First-principles data

## La2ZnNiO6 in C2/m, no. 12
HSE06 results
calculated band gap E_g: 2.06 eV

## Pd4Cu5Al in R-3m, no. 166
r2SCAN+rVV10 results
remark: 59% if the elements aren't told apart
area fraction of the dominant facet family in the Wulff shape: 31 %

## Ta8NiPt3 in P422, no. 89
PET-OMat-S (machine-learned potential) results
volume per atom: 17.2 Å3/atom

## SrIrO4 in Pbcm
r2SCAN results
magnetic moment: 0.00 μB/atom

## (001)-oriented SrPdIn2 surface in Cmcm, no. 63, top layer a half-occupied layer of In, then SrPd
r2SCAN results
work function: 3.47 eV

## MnPd4 in I4/m, (110) surface, 4.3 Å film
PBEsol+DMFT results
remark: not the ground state
long-time d-shell moment in the paramagnet (maximum over sites): 4.234 Bohr magnetons
largest unscreened (instantaneous) d-shell local moment: 4.296 Bohr magnetons

## Rb2LiInF6 in Fm-3m, no. 225
PET-OMAD-S (machine-learned potential) results
minimum optical phonon frequency ω_min at the Γ point (imaginary modes negative): 86.34 1/cm

## Si2Se in Pmmn
r2SCAN results
magnetic moment: 0.00 μB/atom

## scheelite-type barium molybdate in I41/a, no. 88, H_i
HSE06 results
(+1/0) level relative to the valence band maximum: 4.32 eV
(+1/0) level's depth below the conduction band minimum: 1.26 eV
(0/-1) level relative to the valence band maximum: 4.69 eV
(0/-1) level's depth below the conduction band minimum: 0.90 eV

## FeB in I41/amd, (101) surface, ending in Fe over B and Fe
r2SCAN results
isotropic surface stress f (tensile positive): 1.9 N/m

## Ba3Si2As4 in C2/c, no. 15, Va_Ba, 4e site, x = 0, y = 0.06, z = 0.25, in the growth limit that most favours the defect
r2SCAN+rVV10 with HSE06 band edges results
E_form at the VBM (q = -2): 3.47 eV

## LiBeP in P63mc, no. 186
r2SCAN+rVV10 results
formation energy from the elements: -0.62 eV atom⁻¹

## Y deposited on CdS (10-10)
r2SCAN with HSE06 band edges results
remark: this method failed a lab check: a barrier's change between two contacts on one III–V crystal; this method failed a lab check: a barrier's change between two nitrides or other such compounds on Si or Ge
Schottky barrier Φ_n: 0.04 eV
Schottky barrier Φ_p: 2.12 eV

## YSc2Sb in Cmcm, no. 63
r2SCAN+rVV10 results
ω_p: 1.74 eV
√⟨v_F²⟩: 1.79 ×10⁵ m/s
interconnect figure of merit ρλ: 33.5 ×10⁻¹⁶ Ω m²
minimum plasma frequency: 0.99 eV
largest principal plasma frequency: 2.37 eV
resistivity–mean free path product along the best axis: 19.7 ×10⁻¹⁶ Ω m²

## GaS (gallium(II) sulfide) in R3m, no. 160
r2SCAN+rVV10 results
rate of change of the band gap with pressure: -170 meV/GPa
calculated derivative of the band gap with respect to ln V: 4.87 eV
calculated change in the smallest direct energy gap per unit volumetric strain: 1.09 eV
modulus of hydrostatic compression: 28.6 GPa
measured: GaS (P63/mmc): bulk modulus = 37 GPa

## LaRh2GaSi in P4/nmm, no. 129
r2SCAN results
g(E_F): 0.68 per eV per atom

## Ca5PdPt2 in I4/mcm, no. 140
r2SCAN results
formation energy from the elements: -0.78 eV atom⁻¹

## Pt2Cu3 in R-3m, no. 166, under biaxial strain of +1.2% in the (0001) plane
PBEsol results
minimum optical phonon frequency ω_min at the Γ point (imaginary modes negative): 48.93 1/cm

## CuSeO3 (copper selenite) in Pbca, no. 61
r2SCAN+U results
formation energy from the elements: -0.88 eV atom⁻¹
measured: formation enthalpy = -431.5 kJ/mol, or -0.8944 eV/atom (orthorhombic, 298 K)

## Nb2W2S5Se3 in Pm, Te substituting for Se (site 1 of 3), 1 in 6
rVV10 results
near-Fermi-level density of states (DOS, window half-width ≈ 0.4 eV): 0.573 states/eV per atom

## ScMoV4 in F-43m, no. 216
optB88-vdW results
minimum optical phonon frequency ω_min at the Γ point (imaginary modes negative): 126.5 1/cm

## TaPd2Pt in I-4m2, no. 119
r2SCAN results
remark: metallic, and in good metals electrons carry most of the heat
bulk-to-shear modulus ratio: 2.42
longitudinal elastic wave velocity (v_l): 4.94 km/s
shear wave velocity: 2.55 km/s
average elastic wave velocity v_m: 2.86 km/s
T_Debye: 342 K
theoretical minimum κ_L: 0.91 W/mK

## Lu2ZrO5 in Cmcm, no. 63, Zr_i
DD-RSH-CAM results
(+3/+2) level relative to the valence band maximum: 5.35 eV
(+3/+2) level's depth below the conduction band minimum: 2.01 eV
(+2/+1) level relative to the valence band maximum: 5.45 eV
(+2/+1) level's depth below the conduction band minimum: 1.91 eV

## 2H-copper aluminum oxide in P63/mmc, no. 194, under biaxial strain of -3.6% in the (11-20) plane
r2SCAN+D3(BJ)-ATM results
volume per atom: 9.3 Å3/atom
measured: unstrained CuAlO2 (P63/mmc): volume = 9.99 Å³/atom (diffraction)